DFT results

Calculations on amorphous La90Zr10 oxynitride with 39% N with r2SCAN+rVV10 (remark: a learned potential made the glass) yield a mass density (ρ) of 6.019 g/cm³, a Young's modulus (Y) of 69.5 GPa, an average cation CN of 5.49, an avg. bond length of 2.431 Å and a formation energy per atom of -2.71 eV/atom. Calculations on BaGeF4 in P4/nmm with r2SCAN+rVV10 yield a calculated density of 5.14 g/cm³. With r2SCAN, we obtain for ZnCdGa4O8 in F-43m a calculated density of 6.315 g/cm³, a mean NN distance of 2.005 Å, a lattice parameter a of 8.504 Å, a mean separation ⟨d⟩ between zinc and its 4 closest neighbors of 2.019 Å and a mean separation ⟨d⟩ between cadmium and its 4 closest neighbors of 2.105 Å. With r2SCAN, we obtain for Cu2InVSe4 in Ama2 a calculated density of 5.09 g/cm³. With a learned potential, we obtain for Al-Si-La-O-N glass (cation ratio Al:Si:La = 39:39:22, N/(N+O) = 0.34) a mass density (ρ) of 3.848 g/cm³, a number density n of 76.439 atoms/nm³ and an average cation coordination of 4.780. With vdW-DF3-opt2, we obtain for GaNH2F2 in Pnma a calculated density of 3.45 g/cm³ and a decomposition energy (negative if stable) of 10 meV/atom. Calculations on TaGaCoS5 in P-1 with r2SCAN+rVV10 yield a calculated density of 5.08 g/cm³, a decomposition energy (negative if stable) of 146 meV/atom and a crystal binding energy relative to isolated atoms of 4.71 eV/atom. Calculations on ZnAlBTe4 in I-4 with r2SCAN yield a calculated density of 5.126 g/cm³, a mean NN distance of 2.395 Å, a lattice parameter a of 6.045 Å, a c-axis length of 10.88 Å and an average first-shell bond length around the Te site of 2.296 Å. Calculations on RbMgSbO4·6H2O in Pmn21 with r2SCAN+rVV10 yield a calculated density of 2.65 g/cm³, a decomposition energy (negative if stable) of 51 meV/atom and a crystal binding energy relative to isolated atoms of 3.83 eV/atom. Calculations on Sn2Si3 in Imm2 with r2SCAN yield a calculated density of 4.177 g/cm³, a mean NN distance of 2.518 Å, a lattice parameter a of 4.141 Å, a lattice parameter b of 4.171 Å, a c-axis length of 29.62 Å and an avg. NN distance at the Sn site (4 neighbors) of 2.627 Å. With r2SCAN+rVV10, we obtain for Sn3GaS7 in P-1 (non-spin-polarized) a calculated density of 4.32 g/cm³ and a crystal binding energy relative to isolated atoms of 3.70 eV/atom. In the lab, Sn2Ag2Ba (I4/mmm) shows a density of 7.47 g/cm³ (ThCr2Si2 type, X-ray density, X-ray diffraction) and a = 4.81, c = 11.35 Å (single crystal, single-crystal X-ray diffraction). With r2SCAN, we obtain for Sn2Ag2Ba in I4/mmm a calculated density of 7.255 g/cm³, a mean NN distance of 2.996 Å, a lattice parameter a of 4.844 Å, a c-axis length of 11.52 Å and an avg. NN distance at the Sn site (5 neighbors) of 2.830 Å. Calculations on GaAl3Ba2O8 in P1 with PBEsol yield a calculated density of 4.372 g/cm³, a mean NN distance of 1.890 Å, a lattice parameter a of 5.215 Å, a lattice parameter b of 5.244 Å, a c-axis length of 8.846 Å and a mean separation ⟨d⟩ between aluminum and its 4 closest neighbors of 1.762 Å. With r2SCAN+D3(BJ), we obtain for C4H6O2Te2 in P-1 a calculated density of 3.088 g/cm³, a mean NN distance of 1.256 Å, a lattice parameter a of 5.901 Å, a lattice parameter b of 6.112 Å, a c-axis length of 10.72 Å and an average first-shell bond length around the Te site of 2.182 Å. Calculations on tin gallium hafnium oxide glass (Ga/(Sn+Ga+Hf) = 0.16, Hf/(Sn+Ga+Hf) = 0.08) with r2SCAN+rVV10 (remark: a learned potential made the glass) yield a mass density (ρ) of 6.643 g/cm³, a Young's modulus (Y) of 124.408 GPa, an average cation CN of 5.760, an avg. bond length of 2.048 Å and a formation energy per atom of -1.929 eV/atom. With r2SCAN+rVV10, we obtain for amorphous Zn58In42 oxide (remark: a learned potential made the glass) a mass density (ρ) of 6.276 g/cm³, a Young's modulus (Y) of 102.035 GPa, an average cation CN of 4.721, an avg. bond length of 2.067 Å and a formation energy per atom of -1.644 eV/atom.